{"formula": "TaW3Se8", "sg": "P-6m2", "case": "+1% uniaxial strain along [11-20]", "xc": "r2SCAN+D3(BJ)", "volume [Å³ per atom]": 21.0}
{"formula": "NiRhO3", "sg": "No. 148", "xc": "r2SCAN meta-GGA", "volume [Å³ per atom]": 10.1}
{"formula": "Sc3Te2Se2", "sg": "No. 12", "xc": "r2SCAN meta-GGA", "volume [Å³ per atom]": 25.5}
{"formula": "Be8CoIrAl2", "sg": "No. 115", "case": "uniaxial strain ε = -0.5% along [100]", "xc": "PET-OMAD-S (machine-learned potential)", "volume [Å³ per atom]": 9.1}
{"formula": "beryllium selenide", "sg": "No. 194", "xc": "HISS", "volume [Å³ per atom]": 14.6}
{"formula": "Sr4CoFeO8", "sg": "No. 65", "xc": "r2SCAN+U", "volume [Å³ per atom]": 13.2}
{"formula": "NaMn2H2Si3BO11", "sg": "No. 2", "xc": "r2SCAN+U", "volume [Å³ per atom]": 10.6}
{"formula": "NaInBr2", "sg": "No. 141", "xc": "HSE06+D3", "volume [Å³ per atom]": 30.5}
{"formula": "cadmium aluminum selenide", "sg": "No. 66", "xc": "HSE06 hybrid DFT", "volume [Å³ per atom]": 24.3, "lab value": "CdAl2Se4 (I-4): volume = 25.20 Å³/atom (diffraction)"}
{"formula": "NiIr3", "sg": "No. 166", "xc": "r2SCAN meta-GGA", "volume [Å³ per atom]": 13.4}
{"formula": "Cd8SeS3Te4", "sg": "No. 6", "case": "under an applied pressure of 3 GPa", "xc": "HSE06 hybrid DFT", "volume [Å³ per atom]": 28.9}
{"formula": "CaMnSi2O6", "sg": "No. 148", "case": "uniaxial strain ε = -1% along [11-20]", "xc": "HSE06 hybrid DFT", "volume [Å³ per atom]": 12.8, "lab value": "unstrained CaMnSi2O6 (C2/c): volume = 11.65 Å³/atom (diffraction)"}
{"formula": "MgMn2Pd3", "sg": "No. 67", "xc": "r2SCAN meta-GGA", "volume [Å³ per atom]": 15.1}
{"formula": "celestine (strontium sulfate)", "sg": "No. 62", "xc": "rVV10", "volume [Å³ per atom]": 13.0, "lab value": "volume = 12.83 Å³/atom (diffraction)"}
{"formula": "K2Sr8Te9", "sg": "No. 10", "xc": "vdW-DF-cx", "volume [Å³ per atom]": 39.4}
{"formula": "zinc silicon nitride", "sg": "No. 122", "xc": "SevenNet-l3i5 (machine-learned potential)", "volume [Å³ per atom]": 10.5}
{"formula": "CmAs", "sg": "Fm-3m", "xc": "r2SCAN+rVV10", "volume [Å³ per atom]": 25.8}
{"formula": "Dy3ReO7", "sg": "C2221", "xc": "r2SCAN meta-GGA", "volume [Å³ per atom]": 13.1, "lab value": "volume = 13.35 Å³/atom (diffraction)"}
{"formula": "CrTiF6", "sg": "No. 2", "xc": "r2SCAN+U", "volume [Å³ per atom]": 12.5}
{"formula": "TaAu", "sg": "P4/mmm", "xc": "OFR2", "volume [Å³ per atom]": 17.1}
{"formula": "Pb3Zn3SeTe5", "sg": "No. 156", "case": "under an applied pressure of 1.5 GPa", "xc": "DFT-LDA", "volume [Å³ per atom]": 31.1}
{"formula": "GeN", "sg": "P-1", "xc": "r2SCAN meta-GGA", "volume [Å³ per atom]": 13.6}
{"formula": "CoB2", "sg": "P63/mmc", "xc": "r2SCAN+SOC", "volume [Å³ per atom]": 7.6}
{"formula": "FeCo3", "sg": "No. 139", "xc": "MEAM (force field)", "volume [Å³ per atom]": 11.3}
{"formula": "Hf2PtTe6", "sg": "No. 164", "xc": "r2SCAN+D3(BJ)", "volume [Å³ per atom]": 29.1}
{"formula": "Ga2SiSe", "sg": "I-42d", "xc": "PET-OMat-S (machine-learned potential)", "volume [Å³ per atom]": 24.0}
{"formula": "Rb2Pu2Br7", "sg": "No. 65", "xc": "r2SCAN+U", "volume [Å³ per atom]": 37.9}
{"formula": "HgCd3O2F4", "sg": "No. 73", "xc": "r2SCAN+rVV10", "volume [Å³ per atom]": 15.1}
{"formula": "Zr2Co2GeSb", "sg": "No. 122", "xc": "DFT (PBEsol)", "volume [Å³ per atom]": 17.4}
{"formula": "Mo4CrW3Mn4Al4", "sg": "No. 215", "xc": "r2SCAN meta-GGA", "remark": "not the ground state; doubtful", "volume [Å³ per atom]": 14.9}
{"formula": "Ni0.5Fe0.5Ta2O6", "sg": "P42/mnm", "case": "random alloy", "xc": "r2SCAN+U", "volume [Å³ per atom]": 11.5}
{"formula": "LaMg3InAs4", "sg": "No. 160", "xc": "r2SCAN+rVV10", "volume [Å³ per atom]": 25.9}